Computed values

According to r2SCAN with HSE06 band edges, a zinc antisite on the silicon site in wurtzite-derived ZnSiN2 (remark: further charges may be stable) has a ZPL (e⁻ capture at q = -1) of 2.83 eV, a d_FC (electron capture, initial charge state -1) of 0.36 eV, an average phonon energy ⟨ħω⟩ for electron trapping at a defect of charge -1 of 80 meV, a Huang–Rhys factor S (lower bound, electron capture, q = -1) of 4.5, a classical NMP barrier (e⁻ capture, initial charge state -1) of 4.31 eV and an emission peak energy for radiative electron capture in charge state -1 of 2.48 eV.
In the lab, Fe2N (ζ, Pbcn) shows a saturation moment per atom of 0.033 μB. According to r2SCAN, epsilon-Fe2N (No. 162) has a saturation magnetic polarisation J_s of 0.73 T and a spin polarisation at the Fermi level of -7 %.
At the PBEsol level, Ir2CoZn (C2/m) (spins parallel) shows a unit cell dimension a of 8.555 angstrom, a cell parameter along the b axis of 2.680 angstrom, a unit-cell edge length c of 4.635 angstrom, a mass density of 16.17 g/cc and an average nearest-neighbor distance ⟨d_NN⟩ of 2.569 angstrom.
At the r2SCAN level, orthorhombic MgSiP2 (No. 33) shows an electric field gradient V_zz at Mg of 0.50 ×10²¹ V/m², a Mg-site field-gradient asymmetry parameter of 0.71, an absolute value of the nuclear quadrupole coupling constant of magnesium of 2.40 MHz, a highest-frequency Mg NQR line of 0.666 MHz, an electric field gradient V_zz at Si of -0.35 ×10²¹ V/m² and a Si-site field-gradient asymmetry parameter of 0.79.
At the r2SCAN level, trigonal AgZnAl (No. 156) shows a ρλ product along the least favorable axis of 11.5 ×10⁻¹⁶ Ω m².
At the PBEsol level, SrAuBi (P4/nmm) shows a DOS within ~0.2 eV of E_F of 0.235 states/eV per atom and an energy relative to the P-6m2 phase of 45.96 meV/atom.
According to PBEsol on HSE06 bands+SOC, 3R-MoSSe (+0.75% biaxial strain in the (0001) plane) (remark: doubtful) has a one-third of the trace of the electron mobility tensor at 300 K of 110.1 cm²/Vs and a mean electron mobility in the plane of strain at 300 K of 164.4 cm²/Vs.
According to r2SCAN, monoclinic Na2Ca3US6 (No. 12) has a m_h* along c of 4.2 m0.
At the PBEsol+SOC level, cubic MnRhSb (No. 216) shows a calculated band gap of 0.00 eV.
At the r2SCAN level, orthorhombic NaBaNdSi3O9 (No. 19) shows an avg. Bader vol. (Na) of 8.8 Å3, an avg. Bader vol. (Ba) of 24.3 Å3, an avg. Bader vol. (Nd) of 16.7 Å3, an avg. Bader vol. (Si) of 2.8 Å3 and an avg. Bader vol. (O) of 16.4 Å3.
As measured, Si (Fd-3m) has a shear modulus of 68.1 GPa (Voigt average of single-crystal constants), a Young's modulus of 165 GPa, a Poisson's ratio of 0.223 (isotropic aggregate from single-crystal elastic data), a C11 of 166 GPa (diamond, ultrasonic wave propagation), a C12 of 64 GPa (single crystal, 300 K) and a C13 of 63.9 GPa (single crystal, literature standard; sample axes, axes 1 and 2 not cube axes). At the revTPSS level, Si shows a G (polycrystalline average) of 62.8 GPa, an orientation-averaged Young's modulus of 154 GPa, a Poisson coefficient ν in the isotropic approximation of 0.226, an elastic stiffness constant C11 of 157 GPa, an elastic stiffness constant C12 of 61.9 GPa and an elastic stiffness constant C13 of 61.9 GPa.
At the r2SCAN level, cubic HoNiBi (No. 216) shows an effective mass of electrons of 0.59 m0.
At the r2SCAN level, orthorhombic VMo3P2 (No. 71) shows an elastic stiffness C44 of 88.8 GPa, an elastic stiffness C55 of 139 GPa and an elastic stiffness C66 of 140 GPa.
At the OFR2 level, orthorhombic Hg2MgSeTe2 (No. 44) (at 3 GPa) shows a calculated lowest direct bandgap of 0.314 eV.
According to r2SCAN, monoclinic Ca2Mg2PuN4 (No. 12) has an electron DOS mass m_de of 0.62 m0, a conduction-band effective DOS at 300 K of 1.2e+19 cm^-3, a separation between the lowest conduction band and the next one of the same spin of 0.45 eV, an effective mass of holes of 2.0 m0, a DOS effective mass m*_DOS (holes) of 4.3 m0 and an effective density of states at the valence band edge at 300 K of 2.2e+20 cm^-3.
At the r2SCAN level, tetragonal LaPt (No. 141) shows a mass density of 10.93 g/cc, an E_hull (compound itself excluded from the hull) of 18 meV/atom, a cohesive energy (E_coh) of 6.06 eV per atom and a total DOS at the Fermi energy of 0.68 per eV per atom.
According to r2SCAN, ZrGa on a 6H-SiC(000-1) substrate has an interfacial energy σ of 1.66 J/m^2.
According to PET-OMat-S (machine-learned potential), IrNiCu (I4mm) (at 10 GPa) has a min. optical phonon freq. at Γ (imag. as negative) of 149.0 cm⁻¹.
At the r2SCAN level, W7MoSe16 (P-6m2) shows a temperature coefficient of the valence band edge at 300 K (fixed lattice) of 0.01 meV/K, a ZPR_v at fixed lattice constants of 3 meV and an electron–phonon renormalisation of the valence band maximum at 300 K with fixed lattice parameters of 5 meV.
At the r2SCAN level, monoclinic Li3Bi2PuS6 (No. 12) shows a calculated band gap of 0.99 eV.
At the HSE06 level, SrCaN12 (F222) shows a ΔH_f of -0.07 eV per atom.
According to r2SCAN, orthorhombic La2PtCuZn4 (No. 38) has a ΔH_f of -0.54 eV per atom.
At the MACE-MPA-0 (machine-learned potential) level, Cs2SrCaI2Br4 (I4/mmm) (on the lattice of Cs2SrMnI2Br4) shows a min. optical phonon freq. at Γ (imag. as negative) of -40.91 cm⁻¹.
Measurements on CdSe (P63mc) at ambient pressure find a volume of 28.05 Å³/atom (diffraction). According to HSE06, cubic CdSe (No. 225) (at 2 GPa) has a V/N of 22.4 Å³/atom.